At the r²SCAN level, BO4V (#141) shows an electron effective mass of 4.07 electron masses.
At the r²SCAN level, CoNi9Ti2 (#123) shows a resistivity times mean free path along worst axis of 33.6 ×10⁻¹⁶ Ω m² and a spin polarisation of current of 3 %.
According to r2SCAN+rVV10, Mg6TiO8 (Fm-3m) (-0.75% uniaxial strain along [001]) has a calculated smallest direct gap of 4.129 eV.
According to r²SCAN, LaPd2Sn2 (#11) has a mean Bader basin volume (La) of 23.6 Å³, a mean Bader basin volume (Pd) of 22.5 Å³ and a mean Bader basin volume (Sn) of 22.7 Å³.
According to PBEsol+DMFT, Cs2KVF6 (Fm-3m) has a largest lasting moment of a d shell in the paramagnet of 1.960 μB and a largest instantaneous moment of a d shell of 2.076 μB.
At the r2SCAN+rVV10 level, Si (110) with a MgB2 (10-11) overlayer (remark: this method failed a lab check: work of separation) shows a work of separation of 2.31 J/m².
At the r2SCAN+rVV10 level, Cs3LiU2Se6 (C2/m) shows a band centre from the Fermi level (filled shells, Se 4p) of -2.63 eV.
According to r2SCAN+rVV10 with HSE06 band edges, Cd vacancy in Ag2CdGeTe2Se2 (C2) has a unpaired electrons (charge 0) of 0.00, a unpaired electrons (charge -1) of 1 and a unpaired electrons (charge -2) of 0.00.
At the r2SCAN+SOC level, Cd3Mn2Te5 (#119) shows a magnetic anisotropy constant of -0.041 MJ/m³ and a magnetic anisotropy energy of -0.042 meV per magnetic atom.
At the r²SCAN level, TlPd2F5 (Imma) shows a hole mass (along a) of 0.45 m_e, a hole mass (along c) of 11 m_e and a hole mass (along b) of 24 m_e.
At the r²SCAN level, ordered Sn0.125Ge0.875 (#215) shows an interband ε2 (0.5 eV) of 3.3, an interband ε2 (0.75 eV) of 3.4, an interband ε2 (1 eV) of 3.7, an interband ε2 (1.25 eV) of 5.4, an interband ε2 (1.5 eV) of 13 and an interband ε2 (2 eV) of 15.
At the LDA level, Ba2SrAu3O6 (C2/m) shows a volume of 20.7 Å³ per atom.
According to r2SCAN+rVV10, NiPdV4 (#65) (under biaxial strain of +1.5% in the (001) plane) has a volume of 12.9 Å³ per atom.
According to r²SCAN, Ba4Ga3Ir2 (#12) has a log moment slope with log volume of -1.09 and a hydrostatic bulk modulus of 35.6 GPa.
At the r²SCAN level, Pb(N3)Br (Pnma) shows a volume of 19.1 Å³ per atom.
At the v2-sregTM level, HfSe (#194) shows a density of states within about 0.2 eV of the Fermi level of 0.264 states/eV per atom and a mean Fermi velocity of 5.262 10⁵ m/s.
According to r2SCAN shifted to the HSE06 gap, KO2Pm (#166) has a refractive index at long wavelengths of 1.83, an electronic permittivity of 3.36, a refractive index at 589 nm of 1.86, a birefringence at long wavelengths of 0.088, a birefringence at 589 nm of 0.096 and a Abbe number of 38.
At the r2SCAN+U level, Cr2NiO6Zr (#13) shows a volume of 10.0 Å³ per atom.
At the r2SCAN+SOC level, Ag3As2InO8 (#12) (remark: The undoped crystal's own electrons and holes change the coefficient by 10 μV/K or more up to 10¹⁸ per cm³ at 600 K and up to 10¹⁹ at 900 K, and the second set's often at heavier doping and lower temperature too. Those values, of which some even have their sign reversed, hang on the gap, and on giving electrons and holes the same relaxation time. r2SCAN usually makes a gap too narrow. HSE06 gives these bands a gap of 2.00 eV) shows a undoped Seebeck coefficient (600 K) of -615 μV/K and a undoped Seebeck coefficient (900 K) of -426 μV/K.
Measurements on C4H8N10O8 (P-1) at ambient pressure find a volume of 9.79 Å³/atom (296 K, diffraction). According to r2SCAN+D3(BJ), C4H8N10O8 (#2) (under an applied pressure of 3 GPa) has a volume of 8.5 Å³ per atom.
According to HSE06, the Co4MnPd (110) surface (#10) (6.6 Å thick film) has a density of states within about 0.2 eV of the Fermi level of 0.236 states/eV per atom, a spin polarisation near the Fermi level of -1.90 % and a largest spin moment on one atom of 4.228 μB.
According to r²SCAN, Fe3Ir2Pd (#123) has an electrons per atom (filled shells, Fe 3d) of 6.5, a band centre from the Fermi level (filled shells, Fe 3d) of -3.72 eV, an electrons per atom (filled shells, Ir 5d) of 8.1, a band centre from the Fermi level (filled shells, Ir 5d) of -3.47 eV, an electrons per atom (filled shells, Pd 4d) of 9.4 and a band centre from the Fermi level (filled shells, Pd 4d) of -3.40 eV.
According to r2SCAN+rVV10, AgCl8H2Sb (#12) has a calculated band gap of 1.26 eV.
According to PBEsol+DMFT, La2Cr2C3 (C2/m) has a largest lasting moment of a d shell in the paramagnet of 0.175 μB, a largest instantaneous moment of a d shell of 1.873 μB and a mass enhancement of the quasiparticles of 1.136.